First-principles data

According to HSE06+SOC, holes in AgReO4 (space group I41/a) has a Seebeck coefficient at 900 K (doping 1e+18 per cm³) of 865 μV/K, a Seebeck coefficient at 900 K (doping 1e+19 per cm³) of 666 μV/K, a Seebeck coefficient at 900 K (doping 1e+20 per cm³) of 468 μV/K and a Seebeck coefficient at 900 K (doping 1e+21 per cm³) of 269 μV/K. At the r2SCAN with HSE06 band edges level, lanthanum replacing strontium in monoclinic GaSr₂GeN (space group P2₁/m) (crystallographic site 2e at (0.2, 0.25, 0.97), synthesis conditions most favoring the defect) shows a formation energy with Fermi level in mid gap of 0.02 eV. According to r2SCAN+rVV10, C8H6F8N4O8 (space group P21/c) has an energy above hull of 409 meV/atom, a cohesive energy of 4.51 eV/atom and a density of 2.16 g/cm³. At the r²SCAN level, a (010)-oriented surface of monoclinic Pt₂Sr₃O₆ (space group C2/c) (top layer Sr₂O₂, then Sr) shows an outer atoms move out from slab middle (Sr) of -0.14 Å and an outer atoms move out from slab middle (O) of 0.00 Å. According to r²SCAN, trigonal IrMgLaO₆ (space group P312) has a shear modulus of 42.8 GPa, a Young's modulus of 115 GPa, a Poisson ratio of 0.34, a density of 6.22 g/cm³, a hydrostatic bulk modulus of 121 GPa and a universal anisotropy index of 0.75. At the r²SCAN level, rhombohedral GaCo₈Y₃ (space group R3m) shows a plasma frequency of 2.39 eV, a rms Fermi velocity of 1.90 ×10⁵ m/s, a resistivity times mean free path of 19.8 ×10⁻¹⁶ Ω m², a lowest plasma frequency of 2.20 eV, a highest plasma frequency of 2.73 eV and a resistivity times mean free path along best axis of 18.7 ×10⁻¹⁶ Ω m². According to r²SCAN, monoclinic La₂C₂F (space group C2/c) has an elastic constant (C44) of 35.0 GPa, an elastic constant (C55) of 31.0 GPa, an elastic constant (C66) of 19.4 GPa, an elastic constant (C15) of 4.0 GPa, an elastic constant (C25) of 6.4 GPa and an elastic constant (C35) of 14.8 GPa. At the r2SCANh level, monoclinic Nb₈SnCa₇F₄₈ (space group Cm) shows a calculated band gap of 1.5 eV. At the r²SCAN level, cubic Al₃Zr₃N (space group Fd-3m) shows a volume of 16 Å³ per atom. According to SevenNet-l3i5 (machine-learned potential), tetragonal CdHf₅ (space group P4/mmm) (ε_[100] = +1%, uniaxial) has an energy relative to the unstrained cell of 0.401 meV/atom and a uniaxial stress, positive in tension of 0.562 GPa. According to r²SCAN, monoclinic CuRh₇Ge₈ (space group Pm) has a shear modulus of 73 GPa and a Young's modulus of 191 GPa. According to r2SCAN+rVV10, amorphous Zn64Si28In8 oxide (remark: a learned potential made the glass) has a density of 4.582 g/cm³, a Young's modulus of 81.436 GPa, a mean coordination of the cations of 4.259, a mean bond length of 1.910 Å and a formation energy of -2.075 eV/atom. At the HSE level, orthorhombic ScCeS₃ (space group Cmcm) shows a calculated least direct gap of 1.71 eV. At the HSE level, CuHfF6 (space group C2/m) shows a calculated least direct gap of 4.81 eV and a calculated band gap with spin-orbit coupling of 4.78 eV. At the r2SCAN+rVV10 level, amorphous Sn₁₅Se₈₅ (at.%) (remark: a learned potential made the glass) shows a harmonic heat capacity (100 K) of 0.215 J/(g K), a harmonic heat capacity (150 K) of 0.250 J/(g K), a harmonic heat capacity (200 K) of 0.267 J/(g K), a harmonic heat capacity (250 K) of 0.276 J/(g K), a harmonic heat capacity (300 K) of 0.281 J/(g K) and a harmonic heat capacity (400 K) of 0.286 J/(g K). At the HISS level, trigonal Al₆PdSc₂ (space group P-3m1) shows a density of states within about 0.2 eV of the Fermi level of 0.370 states/eV per atom. At the r²SCAN level, tetragonal Mg₄YLa₃ (space group P4/mmm) shows a log moment slope with log volume of 2.74 and a hydrostatic bulk modulus of 36.1 GPa. According to r²SCAN, Ca2Pt4GaSi3 (space group P-4m2) has a quadrupole coupling size (Ga) of 13.5 MHz and a highest NQR line (Ga) of 6.75 MHz. According to r2SCAN+rVV10, orthorhombic VMnRb₂S₄ (space group Fddd) has a hole mass (along a) of 1.2 m_e and a hole mass (along c) of 7.3 m_e. At the r2SCAN+rVV10 level, monoclinic InMg₂AgSe₄ (space group Cm) shows an elastic constant (C11) of 66.7 GPa, an elastic constant (C12) of 35.7 GPa, an elastic constant (C13) of 36.4 GPa, an elastic constant (C22) of 71.4 GPa, an elastic constant (C23) of 39.8 GPa and an elastic constant (C33) of 65.1 GPa. At the HSE level, rhombohedral Al₅N₂P₃ (space group R3m) (ε_[11-20] = -0.8%, uniaxial) shows a calculated smallest direct gap of 0.510 eV, an energy relative to the unstrained cell of 0.480 meV/atom and a uniaxial stress, positive in tension of -1.217 GPa. According to band alignment in G0W0 (on r2SCAN's bands), the (001) surface of Zr3GeO8 (space group I-42m) has a surface ionisation energy by G0W0 of 9.06 eV and a surface electron affinity by G0W0 at the most stable face of 2.90 eV. According to r²SCAN, tetragonal BiIn₂Pd₅ (space group I4/mmm) has a unscreened plasma energy of free electrons of 5.42 eV, a least unscreened plasma energy over polarisations of 4.43 eV, a lowest plasmon of 11.40 eV, a plasmonic quality −ε1/ε2 at 633 nm of 0.57, a sunlight absorbed by an opaque piece of 35 % and a daylight through a 10 nm film of 33 %. According to r²SCAN, monoclinic erbium orthotantalate (ErTaO₄) (space group C2/c) (remark: 4f levels left out) has a gap slope with pressure of 1.7 meV/GPa, a calculated gap slope with log volume of -0.29 eV, a calculated least direct gap slope with log volume of 0.85 eV and a hydrostatic bulk modulus of 171 GPa. According to PET-OMat-S (machine-learned potential), tetragonal dizirconium silicide (Zr₂Si) (space group I4/mcm) ((001) plane strained biaxially by -0.8%) has an energy relative to the unstrained cell of 1.754 meV/atom and a mean in-plane stress, positive in tension of -1.848 GPa. According to r²SCAN, monoclinic AmAt₂·2H₂O (space group C2/c) has a magnetisation of 0.50 T. According to r2SCAN+rVV10, the Th(111)/MoO₃(100) interface (remark: this method failed a lab check: work of separation) has a work of separation of 4.72 J/m². At the r²SCAN level, NiAs-type SnPt shows a formation energy of -0.6 eV per atom. When SnPt (P63/mmc) is measured, the formation enthalpy is -117 kJ/mol (at 298 K, by direct calorimetry). At the r²SCAN level, orthorhombic Co₂Ti₃Sc (space group Pmc2₁) shows a largest spin moment within a sphere of 0.79 μB, a mean spin splitting in the top 1 eV of filled states of 0.024 eV, a mean spin splitting in the bottom 1 eV of empty states of 0.019 eV and a largest spin polarisation of a current of 6 %. At the r²SCAN level, tetragonal Al₂Pt₉Sb (space group P4/mmm) (remark: metallic, and in good metals electrons carry most of the heat) shows a bulk over shear modulus of 3.14, a longitudinal sound speed of 4.37 km/s, a transverse sound speed of 2.07 km/s, a mean sound speed of 2.33 km/s, a Debye temperature of 279 K and a minimum lattice thermal conductivity of 0.77 W/(m K). According to r²SCAN, trigonal NbMgTeO₆ (space group P-31c) has a mean field temperature of 258 K and a Curie Weiss temperature of 151 K. According to r2SCAN+SOC, KSrPO4 (space group Pnma) has a valence spin splitting of 0.00 meV, a valence spin splitting coefficient α of 0.00 eV Å, a conduction spin splitting of 0.00 meV and a conduction spin splitting coefficient α of 0.00 eV Å.